Calculated properties

crystal; symmetry; case; method; remark; result; expt.
Ni2VS3; P2_1/m, monoclinic; -; r²SCAN+rVV10; -; formation energy -0.69 eV/atom; -
Ta3TiMo2Pt2; I4mm, tetragonal; -; DFT (PBEsol); -; formation energy -0.44 eV/atom; -
TlPd2F8; C2/c, monoclinic; -; r2SCAN meta-GGA; -; states at the Fermi level 0.20 per eV per atom; -
beta-InSe; P6_3/mmc, hexagonal; [1-100], [11-20] shear strain component = +1.2%; HSE06+D3; -; calculated band gap 1.27 eV; unstrained InSe (P63/mmc): band gap 1.27 eV (300 K, optical absorption)
PtZn2Al; P4/mmm, tetragonal; -; r2SCAN meta-GGA; -; "density 10.33 g/cm³; mean distance to the nearest neighbour 2.674 Å; lattice constant a 3.781 Å; lattice constant c 3.967 Å; mean distance from the Zn site to its 13 nearest neighbours 2.800 Å"; -
Rb2KNaH4; Cmcm; -; r2SCAN meta-GGA; -; "electron mass (along a) 0.54 m_e; electron mass (along c) 0.69 m_e; electron mass (along b) 3.1 m_e"; -
C12H10Cl2CuN2O5; P-1, triclinic; -; r²SCAN+rVV10; -; "electrons per atom (filled shells, N 2p) 3.5; band centre from the valence band top (filled shells, N 2p) -5.13 eV; electrons per atom (filled shells, H 1s) 0.5; band centre from the valence band top (filled shells, H 1s) -6.71 eV; electrons per atom (filled shells, Cu 3d) 9.3; band centre from the valence band top (filled shells, Cu 3d) -2.23 eV"; -
rhombohedral germanium telluride (11-20)/ruthenium diantimonide (010) heterojunction; -; -; r²SCAN+rVV10 with HSE06 band edges; -; conduction offset (film less substrate) 0.583 eV; -
HfTa3N6; P2_1/m, monoclinic; -; r2SCAN meta-GGA; -; "density 12.29 g/cm³; cohesive energy 7.27 eV/atom; states at Fermi level 0.20 per eV per atom"; -
ScTa6C3S6; C2/m, monoclinic; -; r2SCAN meta-GGA; -; "reflectance (450 nm) 31 %; reflectance (550 nm) 33 %; reflectance (633 nm) 36 %; reflectance (650 nm) 38 %"; -
K2GeO2S; C2/m, monoclinic; -; r2SCAN meta-GGA; -; "electrons per atom (filled shells, K 3p) 6.0; band centre from the valence band top (filled shells, K 3p) -12.29 eV; electrons per atom (filled shells, Ge 4s) 0.7; band centre from the valence band top (filled shells, Ge 4s) -7.32 eV; electrons per atom (filled shells, Ge 4p) 1.3; band centre from the valence band top (filled shells, Ge 4p) -3.99 eV"; -
Sr2Mg4Ge3Si; P-4m2, tetragonal; -; r2SCAN meta-GGA; -; volume 23.2 Å³/atom; -
MnSbSe2Br; Pnma, orthorhombic; -; r²SCAN+rVV10; -; "electron density of states mass 0.67 m_e; effective density of conduction states at 300 K 1.4e+19 per cm³; distance to the next conduction band of its spin 0.00 eV; hole mass 1.5 m_e; hole density of states mass 1.7 m_e; effective density of valence states at 300 K 5.5e+19 per cm³"; -
Zr(Se2O5)(SeO4); Cc, monoclinic; -; r2SCAN meta-GGA; -; "field gradient Vzz (Zr) 4.02 ×10²¹ V/m²; field gradient's asymmetry (Zr) 0.72; quadrupole coupling size (Zr) 17.1 MHz; highest NQR line (Zr) 4.74 MHz"; -
MgZnS2; P3m1, trigonal; -; r2SCAN meta-GGA; -; "electronic permittivity 4.55; ionic permittivity 3.01; refractive index 2.13; birefringence 0.018; reflectance below the gap 0.131; electronic polarisability 10.9 Å³ per formula unit"; -
CaRuPtSi2; I-4m2, tetragonal; -; LAK; -; density of states within about 0.2 eV of the Fermi level 0.286 states/eV per atom; -
TiTa3N6; Cm, monoclinic; -; r2SCAN meta-GGA; -; formation energy -1.37 eV/atom; -
Er2Co2Al; Immm, orthorhombic; -; r2SCAN meta-GGA; 4f moments left out; "log moment slope with log volume 3.54; hydrostatic bulk modulus 88.4 GPa"; -
Rb2HgBe15NiHf16Te16; P1, triclinic; -; r²SCAN+rVV10; with spin-orbit coupling; energy above competing phases 35 meV/atom; -
ZnTiNb2O8; Cm, monoclinic; -; HSE06 hybrid DFT; -; "calculated least direct gap 3.77 eV; calculated band gap with spin-orbit coupling 3.77 eV"; -
CaRhAsO6; P-31c, trigonal; -; r2SCAN meta-GGA; -; "elastic constant (C11) 270 GPa; elastic constant (C12) 136 GPa; elastic constant (C13) 67.6 GPa; elastic constant (C33) 129 GPa; elastic constant (C44) 49.4 GPa; elastic constant (C15) 19.8 GPa"; -
TiPdSi; Pnma, orthorhombic; -; r²SCAN + SOC; The undoped crystal's own electrons and holes change the coefficient by 10 μV/K or more up to 10²¹ per cm³ at 300 K, up to 10²¹ at 600 K and up to 10²¹ at 900 K, and the second set's often at heavier doping and lower temperature too. Those values hang on the overlap, and on giving electrons and holes the same relaxation time. HSE06 gives these bands no gap; "undoped carriers of each sign (300 K) 2e+20 per cm³; undoped carriers of each sign (600 K) 3.9e+20 per cm³; undoped carriers of each sign (900 K) 7.3e+20 per cm³"; -
amorphous yttrium-oxygen (40 at.% Y and 60 at.% O); -; substitutional Au on the Y site (AuY); HSE06 hybrid DFT; "this method missed its lab check; a learned potential made the glass; only 3 of 6 sites gave a value"; standard deviation over sites of the vertical level above valence band (charge +1 to 0) 0.30 eV; -
Pd2IrO6; Pnnm, orthorhombic; -; r2SCAN meta-GGA; -; states at Fermi level with spin-orbit coupling 0.21 per eV per atom; -